Calculated properties

formula & symmetry & system & theory & remark & result & experiment \\
\hline
Y$_2$C$_3$O$_9$ & I2$_1$3 & - & r2SCAN meta-GGA & - & mean phonon frequency (Y) 179 cm-1; mean phonon frequency (C) 1032 cm-1; mean phonon frequency (O) 515 cm-1 & - \\
LaN & Pmmn & - & r2SCAN meta-GGA & - & bulk modulus 121 GPa & LaN (Fm-3m): bulk modulus 135.5 GPa (powder, high-pressure XRD) \\
HgInSeI & P3m1 & - & r²SCAN+rVV10 & - & mean Bader charge (Hg) 0.08 e; mean Bader charge (In) 0.98 e; mean Bader charge (Se) -0.76 e; mean Bader charge (I) -0.30 e & - \\
TiZrPb$_2$O$_6$ & P4mm & self-trapped hole (STH) & r2SCAN meta-GGA & no self-trapped carrier was found & trapping energy 0.00 eV & - \\
HfNiBi$_2$O$_6$ & P2$_1$/c & - & HSE06+D3 & - & theoretical band gap 4.06 eV & - \\
CaRh$_{1.5}$Cu$_{0.5}$Si$_2$ & I4/mmm & random mixed crystal & r2SCAN meta-GGA & - & mean nearest neighbour distances (Cu–Si) 2.39 Å; mean nearest neighbour distances (Rh–Si) 2.38 Å & - \\
PbIn$_4$Sr$_3$ & Cmcm & (010) slab, 2 Sr termination above 2 In & r2SCAN meta-GGA & - & work function 2.87 eV & - \\
CaGeP2 & I-42d & - & r2SCAN meta-GGA & - & energy above hull 88 meV/atom; cohesive energy 3.82 eV/atom; density 3.14 g/cm³ & - \\
Zr$_5$N$_6$ & C2/m & - & DFT (PBEsol) & - & resistivity at 300 K of a square wire 8 nm wide 47.3 μΩ cm & - \\
ZnSnPBi & Cc & - & HSE06 hybrid DFT & - & energy of formation -0.07 eV/atom & - \\
Sn$_4$C$_3$O & Cmmm & - & SevenNet-0 (machine-learned potential) & doubtful: it relaxed to a cell whose proportions differ from the given one's by over 8% & bulk modulus 104 GPa & - \\
SrO$_2$ & Cmcm & - & r2SCAN meta-GGA & - & lowest optical phonon at the zone centre (negative if imaginary) 94.07 cm⁻¹; mean electronic relative permittivity 2.664; long-wavelength refractive index (mean over directions) 1.632 & - \\